First-principles data

tenorite (CuO) by rVV10 (remark: without LO-TO splitting) => highest Γ-point phonon frequency 518 cm⁻¹ [experimental value: highest zone-centre phonon = 625 cm⁻¹ (monoclinic (tenorite), powder, 300 K, Raman spectroscopy)]
tetragonal ordered TiIn0.5Ga0.5 [P4/mmm] by r²SCAN => bulk modulus B0 116 GPa
hexagonal niobium aluminum carbide Nb3AlC2 [P63/mmc] by r²SCAN => L* 80, colour parameter a* 1, CIELAB b* (+ yellow, − blue) 5, C*ab 6
monoclinic potassium thallium indium bromide KTlIn2Br4 [P2/m] by r2SCAN+rVV10 => hole effective mass perpendicular to the ab plane 0.36 m_e, hole eff. mass (a direction) 0.37 m_e, hole eff. mass (b direction) 0.37 m_e
HfSe3 [P21/m], P on Se's site, site 2e at 0.61 0.25 0.83, in the growth that favours it most by r2SCAN+rVV10 with HSE06 band edges => defect formation energy of the 0 charge state for EF at the valence band edge 1.60 eV, defect formation energy of the -1 charge state for EF at the valence band edge 2.03 eV
orthorhombic Co-Ru compound CoRu3 [Cmmm] by r2SCAN+DMFT at 600 K with a fixed double counting => relative change in ρ at one-tenth of the assumed scattering rate 85 %
monoclinic SeI2Br6 [C2/c] by r2SCAN+rVV10 => avg. Bader vol. (Se) 21.4 Å3, avg. Bader vol. (I) 39.1 Å3, avg. Bader vol. (Br) 36.0 Å3
tetragonal Ba-Ga compound Ba5Ga [P4/mmm] by r²SCAN => net magnetic moment μ 0.0 μ_B/atom
trigonal barium iron hafnium oxide Ba3Fe2HfO8 [P-3m1] by r2SCAN+U (remark: has imaginary modes) => softest phonon mode frequency (negative if unstable) -105 cm⁻¹, largest phonon frequency in the Brillouin zone 821 cm⁻¹, zone-center wavenumber νLO of the highest longitudinal mode 812 cm⁻¹
trigonal calcium lanthanum oxide Ca2LaO3 [P-3m1] by r²SCAN (remark: without LO-TO splitting) => highest Γ-point phonon frequency 484 cm⁻¹
rhombohedral lithium gallium telluride LiGaTe2 [R-3m] by GGA-PBEsol => density of states N(E) averaged over approximately EF ± 0.2 eV 0.389 states/eV per atom, average Fermi velocity 4.609 10⁵ m/s, Hill-averaged shear modulus GH 20.29 GPa, Young's modulus (Voigt–Reuss–Hill average) 51.75 GPa, elastic constant C11 73.16 GPa, elastic constant C12 37.85 GPa
Tl3In2Br5 [C2/m] by r2SCAN+rVV10 => ΔEf -0.8 eV/atom
rhombohedral MnCrTi(PO4)3 [R3c], at 300 kelvin by r2SCAN+U => 100 × F_cubic/F_harmonic at classical thermal displacements 13, % of heat-carrying phonon scattering from 4ph processes 24, percent of lattice heat conduction due to interband phonon tunneling 25
orthorhombic thallium calcium chloride Tl3Ca2Cl7 [Cmmm] by r2SCAN with spin–orbit coupling => spin-orbit-induced spin splitting in the valence band 0.00 meV, valence-band spin-splitting constant 0.00 eV Å, conduction-band spin splitting 0.00 meV, spin-splitting parameter α of the conduction band 0.00 eV Å
ScTiCoIr [F-43m] by r²SCAN => volume-normalized absorption cross section of a small nanosphere in water (400–700 nm) 10 μm²/μm³, volume-normalized absorption cross section of a small nanosphere in water (700–1350 nm) 4.7 μm²/μm³
monoclinic silver lead oxide Ag2PbO2 [C2/c], temperature: 300, mass of: Ag, mass: 300.0 by Boltzmann equation in r2SCAN, with Ag's mass set to 300 => κl,avg (300 K, BTE, r2SCAN, mass of one element modified) 1.80 W/(m·K), largest principal value of the r2SCAN BTE lattice thermal conductivity tensor at 300 K with the mass of one element artificially altered 2.40 W/(m·K), lowest directional κL at 300 K (r2SCAN, phonon BTE, mass of one element altered) 1.14 W/(m·K), lattice thermal conductivity anisotropy κ_max/κ_min at 300 K with one element's mass changed (BTE, r2SCAN) 2.10, r2SCAN BTE isotope-pure κph at T = 300 K, averaged over directions, with one element assigned a different mass 1.80 W/(m·K), average frequency-normalised phonon broadening at 300 K from Boltzmann transport in r2SCAN with a modified mass for one element 2.48 %